Simulation summary

Calculations on O on As's site in AuGeAs in C2 with r2SCAN with HSE06 band edges yield a (0/+) donor level above the valence band of 0.45 eV and a (0/+) donor level below the conduction band of 0.00 eV.
Calculations on a random alloy of Gd₀.₃₃₃Y₂.₆₆₇GaO₆ in Cmc2₁ with DFT (r2SCAN) yield an enthalpy of formation of -3.44 eV/atom.
With DFT (r2SCAN), we obtain for the 119Sn Mössbauer spectrum of Ba2CaAu4Sn3 in P-4m2 a ⟨δ⟩ relative to CaSnO₃ or SnO₂ of 1.92 mm/s.
With DFT (r2SCAN), we obtain for FeNiCoB glass (atomic ratio Fe:Ni:Co:B = 52:24:12:12) (remark: a learned potential made the glass; some cells are partly ordered) a mass density of 7.90 g/cm^3.
With r2SCAN+rVV10, we obtain for CaLaCuTe₃ in Cmcm an electron effective mass for density of states calculations of 1.0 m₀, an effective DOS N_c (T = 300 K) of 2.5e+19 cm^-3, an energy of the next conduction band above the lowest one of 0.15 eV, an effective mass of a hole (m*_h) of 0.95 m₀, a valence-band density-of-states effective mass of 1.1 m₀ and a valence band effective density of states N_v at 300 K of 2.9e+19 cm^-3.
With DFT (r2SCAN), we obtain for NaGdRe₄O₁₆·4H₂O in P4̄n2 a J_s of 0.18 T.
With DFT (r2SCAN), we obtain for Ti3Co2Ir in P4/mmm a reflection dip wavelength λ_dip of 720 nm and a reflectance at the dip minimum of 47 %.
With DFT-LDA, we obtain for antiperovskite Sr3SnO in Pm-3m (+2.4% biaxial strain in the (001) plane) a cell volume per atom of 26.5 A^3/atom.
Calculations on holes in Ca2Ta2O7 in Cmc21 with r2SCAN+SOC yield a thermopower at 600 K for a doping level of 1e+18 cm⁻³ of 760 μV K⁻¹, a thermopower at 600 K for a doping level of 1e+19 cm⁻³ of 562 μV K⁻¹, a thermopower at 600 K for a doping level of 1e+20 cm⁻³ of 364 μV K⁻¹ and a thermopower at 600 K for a doping level of 1e+21 cm⁻³ of 172 μV K⁻¹.
Calculations on PdGe₄ in P4/nbm with r2SCAN+rVV10 yield a ρ of 7.31 g/cm^3.
With r2SCAN+rVV10, we obtain for TlAlI4 in P21/c an energy separation between the two highest valence bands of 0.00 eV.
Calculations on Hf₂ZrSe₄Te₂ in P3m1 (at 1 GPa) with r2SCAN+rVV10 yield a volumetric change of -3.109 %.
Calculations on Mg₄GeSe₅ in I4/m ((001)-plane biaxial strain: +1.5%) with DFT (r2SCAN) yield a lattice strain Δd/d_0 of the (001) planes of -0.711 %.
Calculations on CuAu-ordered CuInS₂ in P4̄m2 ((001)-plane biaxial strain: +0.5%) with r2SCAN+D3(BJ) yield a cell volume per atom of 21.0 A^3/atom. In experiments on unstrained CuInS2 (I-42d), the volume is 21.20 Å³/atom (diffraction).
With r2SCAN+rVV10, we obtain for YAu₂InSe₅ in P2₁/m a ρ of 7.17 g/cm^3, an E_hull (compound itself excluded from the hull) of 30 meV/atom and an E_coh of 3.93 eV/atom.
Calculations on Nb₄NiPt in P4mm with DFT (PBEsol) yield a polycrystalline shear wave velocity of 2.314 km s⁻¹ and a Debye temperature (elastic) of 308.2 K.
Calculations on InGaS₂ in P3m1 with DFT-LDA yield a calculated bandgap energy of 0.91 eV.
With DFT (r2SCAN), we obtain for La₂ZrN₂Te₂ in I4/mmm a cell volume per atom of 23.0 A^3/atom.
Calculations on SrRh₂Ga₉ in P6/mmm with DFT (r2SCAN) yield an elastic shear modulus of 44.4 GPa, an E of 113 GPa, a Poisson's coefficient ν of 0.27, a ρ of 6.90 g/cm^3, a K of 81.0 GPa and a universal elastic anisotropy index of 0.18.
With r2SCAN shifted to the HSE06 gap, we obtain for KCd₂Zn₂P₃ in R3̄m a n_⊥c (λ = 589 nm) of 3.55 and a refractive index for 589 nm light polarised parallel to the c-axis of 3.41.
Calculations on the (101) surface of LaZn2Al2 in I4/mmm (ending in Zn over Al) with DFT (r2SCAN) yield a Δz of surface Zn (positive away from the slab center) of -0.03 angstrom.
With HSE06+SOC, we obtain for the GaAs/InₓAl₁₋ₓP (x = 0.5) heterojunction on a (110) GaAs substrate a hole barrier from GaAs into In₀.₅Al₀.₅P of 0.750 eV, a calculated band gap of GaAs of 1.304 eV and a calculated band gap of In₀.₅Al₀.₅P of 2.168 eV. Experimentally, the interface of GaAs with In0.5Al0.5P has a valence band offset of 0.62 eV (GaAs's edge is the higher).
With DFT (PBEsol), we obtain for GaAl₂PAs₂ in I4̄m2 ((001)-plane biaxial strain: +1.2%) a unit-cell parameter a of 4.013 angstrom, a c of 16.57 angstrom, a ρ of 3.791 g/cm^3, an average nearest-neighbor distance of 2.426 angstrom, a minimum distance from As to its nearest neighbors of 2.453 angstrom and a longest As–neighbour distance in the first coordination sphere of 2.456 angstrom.
Calculations on BiGa2RuO8 in Cmmm with DFT (r2SCAN) yield a ⟨μ_spin(Ru)⟩ including induced moments of 0.92 Bohr magnetons.
With HSE06+D3, we obtain for In3AlAs4 in P-43m a magnetization M of 0.00 μ_B/atom.
With r2SCAN+rVV10, we obtain for NaBiCuBr₅ in C2/c a cell volume per atom of 30.7 A^3/atom.
Calculations on Fe4NiGe2 in R-3m with DFT (r2SCAN) yield a V_zz(Ni) of -3.10 ×10²¹ V/m², an EFG asymmetry parameter η at the Ni site of 0.00, a magnitude of the Ni quadrupole coupling constant of 12.1 MHz, a highest-frequency Ni NQR line of 6.07 MHz, a V_zz(Ge) of 4.34 ×10²¹ V/m² and an EFG asymmetry parameter η at the Ge site of 0.00.
With r2SCAN+rVV10, we obtain for LiTlBr₄ in I4̄ a C11 of 14.5 GPa, a C12 of 9.1 GPa, a C13 of 10.4 GPa, a C33 of 17.6 GPa, a C44 of 8.6 GPa and a C66 of 8.0 GPa.
Calculations on CsCu₂PtCl₈ in R3̄ with hybrid DFT (HSE06) yield a magnitude of the largest Cu magnetic moment within atomic spheres of 0.39 Bohr magnetons and a magnitude of the largest Pt magnetic moment within atomic spheres of 0.11 Bohr magnetons.
With DFT (r2SCAN), we obtain for Sc6GeSb2Se3 in C2/m a density of electronic states at ε_F of 0.35 per eV per atom.
Calculations on Ga₂Al₅P₇ in R3m (+2% strain along [112̄0], no Poisson relaxation) with DFT (PBEsol) yield an electron band mass of 0.35 m₀.
With r2SCAN+rVV10, we obtain for NaSnAsSe₃ in P2₁/m a V_zz(Na) of -0.26 ×10²¹ V/m², an EFG asymmetry parameter η at the Na site of 0.64, a magnitude of the Na quadrupole coupling constant of 0.664 MHz, a highest-frequency Na NQR line of 0.354 MHz, a V_zz(Sn) of -6.65 ×10²¹ V/m² and an EFG asymmetry parameter η at the Sn site of 0.71.